The element rhodium has an ionization energy of 7.46 eV.

The ionization energy of sodium is 5.14 eV.

The measured ionization energy of scandium is 6.56 eV.

In the gas phase, promethium has an ionization energy of 5.58 eV as a free atom.

In the gas phase, samarium has an ionization energy of 5.64 eV as a free atom.

In the gas phase, No has an ionization energy of 6.63 eV as a free atom.

The ionization energy of erbium is 6.11 eV.

The element palladium has an ionization energy of 8.34 eV.

The ionization energy of lead is 7.42 eV.

The ionization energy of silver is 7.58 eV.